Sr₂BN₂I [R3̄m] was studied in HSE06 with spin-orbit coupling, where its E_g (HSE06+SOC) equals 3.60 eV, its valence-band-edge spin splitting calculated with HSE06 equals 0.000 meV, its VBM Rashba splitting coefficient calculated with HSE06 equals 0.00 eV Å, its HSE06 spin splitting at the conduction band minimum equals 0.000 meV, its HSE06 Rashba coefficient α_R at the CBM equals 0.00 eV Å and its valley splitting at the valence band maximum (HSE06) equals 0.000 meV.
Within HSE06 with spin-orbit coupling, BiSbTe₃ [R3m] is found to have an E_g (HSE06+SOC) of 0.00 eV.
Within HSE06 with spin-orbit coupling, Tl2CdAs2Te5 [P3m1] is found to have an E_g (HSE06+SOC) of 0.24 eV, a valence-band-edge spin splitting calculated with HSE06 of 83 meV, a HSE06 spin splitting at the conduction band minimum of 30 meV, a HSE06 Rashba coefficient α_R at the CBM of 1.21 eV Å, a fraction of the CBM spin texture along a single axis (HSE06) of 50 % and an overall proportion of CBM spin polarization along one axis from HSE06 of 50 %.
Pt₂TlNa₃Se₄ [P2₁] was studied in HSE06 with spin-orbit coupling, where its E_g (HSE06+SOC) equals 1.63 eV, its valence-band-edge spin splitting calculated with HSE06 equals 79 meV, its HSE06 linear spin-splitting constant α_VBM equals 0.20 eV Å, its Rashba contribution to the spin texture at the valence band edge (HSE06) equals 46 %, its single-axis spin fraction at the valence band edge in HSE06 equals 99 % and its overall proportion of VBM spin polarization along one axis from HSE06 equals 99 %.
Experiment gives BiPbO2Br (alloy, I4/mmm) a band gap of 2.47 eV (optical absorption edge). Within HSE06 with spin-orbit coupling, BiPbO₂Br [I4mm] is found to have an E_g (HSE06+SOC) of 2.38 eV, a valence-band-edge spin splitting calculated with HSE06 of 53 meV, a HSE06 spin splitting at the conduction band minimum of 90 meV, a HSE06 Rashba coefficient α_R at the CBM of 1.08 eV Å, a fraction of the CBM spin texture along a single axis (HSE06) of 50 % and an overall proportion of CBM spin polarization along one axis from HSE06 of 50 %.